Q: What unit cell volume has been measured for Gd2Pb2O7 (alloy, Fd-3m, Z = 8, room-temperature powder XRD)?
A: 1235 Å³.

Q: What unit cell volume has been measured for Y5Ge3 (D8_8, P63/mcm, Z = 2)?
A: 397 Å³.

Task: give the experimental result for Ba3InCl3F6 (P63/m, 26 atoms per cell, 293 K, diffraction).
Answer: unit cell volume 527.2 Å³

Q: What unit cell volume has been measured for C2H6O3N2 (C2/c, 104 atoms per cell, 273 K, diffraction)?
A: 926.4 Å³.

Q: What unit cell volume has been measured for KCrS2 (α-NaFeO2 type, R-3m, 12 atoms per cell, hexagonal axes)?
A: 239.9 Å³.

Task: give the experimental result for Ga (Cmce, 8 atoms per cell, diffraction).
Answer: unit cell volume 155.8 Å³

Task: give the experimental result for Nb3Bi (Pm-3n, 8 atoms per cell, powder).
Answer: unit cell volume 150.6 Å³

Task: give the experimental result for GdRu4P12 (Im-3, Z = 2, powder XRD).
Answer: unit cell volume 519.2 Å³